Computed values

Mo₆PtAg (Pm3̄) by DFT (PBEsol) → frequency of the lowest Γ-point optical mode (negative values denote imaginary frequencies) 99.34 cm^-1, average linear CTE at 300 K 6.960 10⁻⁶/K, overall Grueneisen parameter (T = 300 K) 2.146, isobaric heat capacity at 300 K 195.52 J/(mol K), entropy at 298.15 K 264.00 J/(mol K)
Al5P4As (Imm2) by DFT (PBEsol) → frequency of the lowest Γ-point optical mode (negative values denote imaginary frequencies) 86.82 cm^-1, average linear CTE at 300 K 2.656 10⁻⁶/K, overall Grueneisen parameter (T = 300 K) 0.402, isobaric heat capacity at 300 K 209.5 J/(mol K), entropy at 298.15 K 228.7 J/(mol K)
Hf₂Nb₂C₃N (Pmmm) by DFT (PBEsol) → frequency of the lowest Γ-point optical mode (negative values denote imaginary frequencies) 135.2 cm^-1, average linear CTE at 300 K 5.590 10⁻⁶/K, overall Grueneisen parameter (T = 300 K) 1.726, isobaric heat capacity at 300 K 152.64 J/(mol K), entropy at 298.15 K 154.00 J/(mol K)
Ti₂MoPt (Fm3̄m) by DFT (PBEsol) → frequency of the lowest Γ-point optical mode (negative values denote imaginary frequencies) 185.8 cm^-1, average linear CTE at 300 K 7.056 10⁻⁶/K, overall Grueneisen parameter (T = 300 K) 1.745, isobaric heat capacity at 300 K 94.00 J/(mol K), entropy at 298.15 K 114.84 J/(mol K)
Cs₂Te₅ (C2/m) by DFT (PBEsol) → frequency of the lowest Γ-point optical mode (negative values denote imaginary frequencies) 43.14 cm^-1, average linear CTE at 300 K 27.77 10⁻⁶/K, overall Grueneisen parameter (T = 300 K) 1.433, isobaric heat capacity at 300 K 178.64 J/(mol K), entropy at 298.15 K 376.46 J/(mol K)
SrCaMgAsSb (Cmc2₁) by r2SCAN meta-GGA → frequency of the lowest Γ-point optical mode (negative values denote imaginary frequencies) 59.09 cm^-1, average linear CTE at 300 K 12.78 10⁻⁶/K, overall Grueneisen parameter (T = 300 K) 1.153, isobaric heat capacity at 300 K 120.35 J/(mol K), entropy at 298.15 K 183.80 J/(mol K)
ordered Sc₀.₇₅In₀.₂₅N (Pmmm) by DFT (PBEsol) → frequency of the lowest Γ-point optical mode (negative values denote imaginary frequencies) 125.4 cm^-1, average linear CTE at 300 K 8.560 10⁻⁶/K, overall Grueneisen parameter (T = 300 K) 1.857, isobaric heat capacity at 300 K 39.68 J/(mol K), entropy at 298.15 K 35.64 J/(mol K)
MgSO4 (Cmcm), at 7.5 GPa by DFT (PBEsol) → frequency of the lowest Γ-point optical mode (negative values denote imaginary frequencies) 150.5 cm^-1, average linear CTE at 300 K 8.452 10⁻⁶/K, overall Grueneisen parameter (T = 300 K) 1.005, isobaric heat capacity at 300 K 93.90 J/(mol K), entropy at 298.15 K 82.20 J/(mol K) [measured: MgSO4 (Cmcm) at ambient pressure: linear thermal expansion coefficient = 12.5 10⁻⁶/K (300 K, neutron powder diffraction); MgSO4 (orthorhombic) at ambient pressure: standard entropy = 91.6 J/(mol K) (298 K); MgSO4 (phase not stated) at ambient pressure: heat capacity = 23.01 cal/(mol K) (298.15 K)]
GaAlAsN (P3m1) by PET-OMAD-S (machine-learned potential) → frequency of the lowest Γ-point optical mode (negative values denote imaginary frequencies) 79.26 cm^-1, average linear CTE at 300 K 4.208 10⁻⁶/K, linear thermal expansion coefficient perpendicular to the c axis at 300 K 1.153 10⁻⁶/K, CTE ∥ c at 300 K 10.32 10⁻⁶/K, overall Grueneisen parameter (T = 300 K) 0.549, isobaric heat capacity at 300 K 83.92 J/(mol K)
double perovskite Ba2ScTaO6 (Fm-3m) by DFT (PBEsol) → frequency of the lowest Γ-point optical mode (negative values denote imaginary frequencies) 85.91 cm^-1, average linear CTE at 300 K 7.453 10⁻⁶/K, overall Grueneisen parameter (T = 300 K) 1.475, isobaric heat capacity at 300 K 207.2 J/(mol K), entropy at 298.15 K 240.8 J/(mol K)
NiGaSn (F4̄3m) by PET-OMAD-S (machine-learned potential) → frequency of the lowest Γ-point optical mode (negative values denote imaginary frequencies) 154.2 cm^-1, average linear CTE at 300 K 15.27 10⁻⁶/K, overall Grueneisen parameter (T = 300 K) 2.000, isobaric heat capacity at 300 K 73.32 J/(mol K), entropy at 298.15 K 106.59 J/(mol K)
Ti₂MoSi₆ (C222) by r2SCAN meta-GGA → frequency of the lowest Γ-point optical mode (negative values denote imaginary frequencies) 141.6 cm^-1, average linear CTE at 300 K 7.920 10⁻⁶/K, overall Grueneisen parameter (T = 300 K) 1.571, isobaric heat capacity at 300 K 194.67 J/(mol K), entropy at 298.15 K 179.91 J/(mol K)